Measured properties

Researchers measured Sr2CdPt2 (Immm, Z = 2, 293 K, diffraction) and found that its unit cell volume is 249 Å³. Researchers measured Sr2Fe2O5 (Ima2, Z = 4, diffraction) and found that its unit cell volume is 488 Å³. When Mn3AsN (I4/mcm, 20 atoms per cell, 295 K) is measured, the unit cell volume is 280 Å³. Researchers measured AgFe3(SO4)2(OH)6 (argentojarosite, R-3m, hexagonal axes, Z = 3) and found that its unit cell volume is 775 Å³. When NH4H2PO4 (tetragonal, I-42d, 48 atoms per cell, 273 K) is measured, the unit cell volume is 420 Å³. Researchers measured UMnH6O3F6 (C2/c, Z = 4, 294 K, diffraction) and found that its unit cell volume is 696 Å³. When CrCl3 (rhombohedral layered, R-3, hexagonal axes, Z = 6, 225 K, hexagonal setting, single crystal diffraction) is measured, the unit cell volume is 530 Å³. When Sr4Ti5Si4O22 (C2/m, 70 atoms per cell, diffraction) is measured, the unit cell volume is 846 Å³. When Li (γ, fcc, Fm-3m, 4 atoms per cell, cold worked, below -201 C) is measured, the unit cell volume is 84 Å³. Researchers measured NdSBr (P21/c, Z = 4, diffraction) and found that its unit cell volume is 334 Å³. Researchers measured Cu2FeSiS4 (Pmn21, Z = 2, 2 K, neutron powder diffraction) and found that its unit cell volume is 291 Å³. Researchers measured CsFeF4 (β, tetragonal, P4/nmm, 24 atoms per cell, 298 K, X-ray diffraction) and found that its unit cell volume is 398 Å³. Researchers measured CsErSiS4 (P212121, Z = 4, diffraction) and found that its unit cell volume is 742 Å³. When Bi2SeO2 (I4/mmm, Z = 2, quoted from Boller 1973) is measured, the unit cell volume is 185 Å³. When NaPt3O4 (Pm-3n, 16 atoms per cell, diffraction) is measured, the unit cell volume is 184 Å³. Researchers measured HoSeClO3 (Pnma, 24 atoms per cell, 293 K, diffraction) and found that its unit cell volume is 438 Å³. When Cs2HgBr4 (Pnma, 28 atoms per cell, diffraction) is measured, the unit cell volume is 1120 Å³. When BaTiO3 (tetragonal, P4mm, 5 atoms per cell, polycrystal, X-ray diffraction) is measured, the unit cell volume is 64 Å³. Researchers measured K2SnTe5 (tetragonal, I4/mcm, 32 atoms per cell) and found that its unit cell volume is 1100 Å³. Researchers measured C8H4N (P-1, Z = 2, 103 K, diffraction) and found that its unit cell volume is 270 Å³. When CaGa2 (C32, P6/mmm, Z = 1) is measured, the unit cell volume is 70 Å³. When Na2LiP3H8O13 (P-1, 54 atoms per cell, diffraction) is measured, the unit cell volume is 579 Å³. When HoCrO4 (I41/amd, 24 atoms per cell, powder X-ray diffraction) is measured, the unit cell volume is 317 Å³. When TlMoPO6 (Fddd, Z = 16, diffraction) is measured, the unit cell volume is 2140 Å³.